r2SCAN + SOC predicts that electrons in cubic TiS2 (space group Fd-3m) (remark: The undoped crystal's own electrons and holes change the coefficient by 10 μV/K or more up to 10¹⁹ per cm³ at 300 K, up to 10²⁰ at 600 K and up to 10²⁰ at 900 K, and the second set's often at heavier doping and lower temperature too. Those values, of which some even have their sign reversed, hang on the gap, and on giving electrons and holes the same relaxation time. r2SCAN usually makes a gap too narrow. HSE06 gives these bands a gap of 0.23 eV) has a highest power factor over relaxation time (with a coefficient of at least 100 microvolt per K, 600 K) of 12 ×10¹⁰ W/(m K² s) and a highest power factor over relaxation time (with a coefficient of at least 100 microvolt per K, 900 K) of 27 ×10¹⁰ W/(m K² s).
r2SCAN+rVV10 gives CmTeI (space group Pmmn) a hole mass (along a) of 0.42 m_e, a hole mass (along b) of 0.73 m_e and a hole mass (along c) of 38 m_e.
r2SCAN gives perovskite-type TmRh3B an interband ε2 (0.5 eV) of 18, an interband ε2 (0.75 eV) of 13, an interband ε2 (1 eV) of 14, an interband ε2 (1.25 eV) of 16, an interband ε2 (1.5 eV) of 15 and an interband ε2 (2 eV) of 27.
r2SCAN+rVV10 predicts that C13H11N3O7 (space group P21) has a calculated least direct gap of 1.85 eV.
r2SCAN predicts that dittmarite-type KMgPO4·H2O has an electronic permittivity of 2.43, a refractive index of 1.56, a birefringence of 0.030, a reflectance below the gap of 0.048, an electronic polarisability of 8.41 Å³ per formula unit and a highest polar longitudinal frequency of 3601 cm-1.
r2SCAN predicts that La2CuIn8 (space group P4/mmm) has a states at the Fermi level of 0.41 per eV per atom.
r2SCAN gives MgZn2O3 (space group Cc) an elastic constant (C11) of 220 GPa, an elastic constant (C12) of 110 GPa, an elastic constant (C13) of 93.1 GPa, an elastic constant (C22) of 220 GPa, an elastic constant (C23) of 93.0 GPa and an elastic constant (C33) of 239 GPa.
PBEsol predicts that CaCuAgIn (space group F-43m) has a density of states within about 0.2 eV of the Fermi level of 0.446 states/eV per atom, a mean Fermi velocity of 7.758 10⁵ m/s, a shear modulus (Hill average) of 19.06 GPa, a Young's modulus (Hill average) of 52.31 GPa, an elastic constant C11 of 89.04 GPa and an elastic constant C12 of 57.85 GPa.
r2SCAN+rVV10 predicts that In2Se3 (space group P-3m1) has a calculated least direct gap of 0.83 eV. Experiment gives In2Se3 (phase not stated) a smallest direct gap of 1.42 eV (direct).
r2SCAN gives AgBiOF2 (space group Cmcm) a distance to the next valence band of 0.44 eV.
r2SCAN gives a neutral C vacancy in La21Mn8C12Bi7 (space group Fm-3m) (C-rich) a unrelaxed formation energy of 1.56 eV and a change of net moment of 0.5 μB.
r2SCAN gives eulytite (Bi4Si3O12) a volume of 14.4 Å³ per atom. Experimentally, Bi4Si3O12 (I-43d) has a volume of 14.38 Å³/atom (diffraction).
r2SCAN predicts that SrHf3N4 (space group P63/mmc) has a unscreened plasma energy of free electrons of 4.70 eV, a least unscreened plasma energy over polarisations of 4.19 eV, a lowest plasmon of 2.41 eV, a width of clear window above plasmon of 0.42 eV, a plasmonic quality −ε1/ε2 at 633 nm of 2.7 and a sunlight absorbed by an opaque piece of 37 %.
SevenNet-0 (machine-learned potential) gives BaSrZn3O5 (space group Amm2) a lowest optical phonon at the zone centre (negative if imaginary) of -100.1 cm⁻¹.
r2SCAN+rVV10 gives FeTaTe4 (space group Pmn21) a largest spin moment within a sphere of 1.92 μB, a mean spin splitting in the top 1 eV of filled states of 0.014 eV, a mean spin splitting in the bottom 1 eV of empty states of 0.009 eV and a best other order less best altermagnet of -0.3 meV per magnetic atom.
PET-MAD-S 1.6 (machine-learned potential) predicts that ordered Sc1.5In0.5YN3 (space group Pmmm) has a lowest optical phonon at the zone centre (negative if imaginary) of 109.3 cm⁻¹.
r2SCAN predicts that La3NiAl3Sn2 (space group P-62m) has a plasma frequency of 2.80 eV, a rms Fermi velocity of 3.42 ×10⁵ m/s, a resistivity times mean free path of 23.6 ×10⁻¹⁶ Ω m², a lowest plasma frequency of 2.52 eV, a highest plasma frequency of 2.92 eV and a resistivity times mean free path along best axis of 22.0 ×10⁻¹⁶ Ω m².
r2SCAN gives Sc4AuAsSe2 (space group P2/m) a mean Bader basin volume (Sc) of 11.3 Å³, a mean Bader basin volume (Au) of 32.0 Å³, a mean Bader basin volume (As) of 30.3 Å³ and a mean Bader basin volume (Se) of 29.5 Å³.
HSE06 predicts that Cu2ScAlO4 (space group R-3m) (2 + 2 superlattice) has an onset of strong absorption (10 per μm) of 3.648 eV, a reflectance at 589 nm of 14.59 %, a refractive index at 589 nm of 2.236, an extinction coefficient at 589 nm of 0.000, a refractive index at 193 nm of 1.342 and an extinction coefficient at 193 nm of 0.830.
r2SCAN predicts that C15 GdMg2(110) (top layer a half layer of Mg, then GdMg) has a moment within spheres of topmost atoms (Gd) of 7.63 μB.
r2SCAN predicts that Hf3Ni3As4 (space group I-43d) (at 300 K) has a cubic forces at classical thermal displacements percent of harmonic of 15, a four phonon percent of heat carrying phonons scattering of 6 and a tunnelling percent of conductivity of 8.
r2SCAN+rVV10 with HSE06 band edges predicts that nitrogen incorporated on the selenium sublattice (N_Se) in 2H-WSe2 (in the growth that favours it most) has a formation energy with Fermi level in mid gap of 0.99 eV.
r2SCAN gives K3ClI2 (space group P-3m1) a calculated band gap of 4.45 eV.
r2SCAN predicts that Ca2Au3GaAl4 (space group P-4m2) (remark: metallic, and in good metals electrons carry most of the heat) has a bulk over shear modulus of 3.34, a longitudinal sound speed of 4.09 km/s, a transverse sound speed of 1.89 km/s, a mean sound speed of 2.13 km/s, a Debye temperature of 234 K and a minimum lattice thermal conductivity of 0.60 W/(m K).
r2SCAN gives CuAg8 (space group C2/m) a colour CIELAB (L*) of 96, a colour CIELAB (a*) of 0.00, a colour CIELAB (b*) of 11 and a colour CIELAB (C*) of 11.
r2SCAN+rVV10 with HSE06 band edges gives fluorine incorporated on the tellurium sublattice (F_Te) in ordered Sn0.125Ge0.875Te (space group R3m) (site 9b at 0.16 0.84 0.59) (remark: further charges may be stable) a zero phonon line (electron capture at charge -2) of 0.28 eV, a relaxation energy (electron capture at charge -2) of 0.24 eV, a mean phonon energy (electron capture at charge -2) of 6 meV, a lower bound on the Huang Rhys factor (electron capture at charge -2) of 36.8 and a classical barrier to nonradiative capture (electron capture at charge -2) of 0.00 eV.
r2SCAN+rVV10 gives Ba2SrSbN (space group P4/mmm) a calculated band gap of 0.00 eV.
PBEsol predicts that ordered ZnS0.25Se0.5Te0.25 (space group Amm2) has a bulk modulus of 62 GPa.
HSEsol+SOC gives Ag2In3Sn2(100) (space group C2/m) (8.3 Å film) (remark: doubtful: it includes the strain energy of another functional's geometry) a surface energy of 0.46 J/m².
r2SCAN predicts that Hg2F5 (space group P-1) has a net moment of 0.00 μB per atom.
r2SCAN gives Fe3Co(110) (space group Cmcm) (top layer 2 Fe, then FeCo) a work function of 3.96 eV.
r2SCAN predicts that Li3AuS2 (space group Ibam) (at 300 K) has a median free path (heat carriers) of 54 nm, a median speed (heat carriers) of 1.9 km/s and a median lifetime (heat carriers) of 28 ps.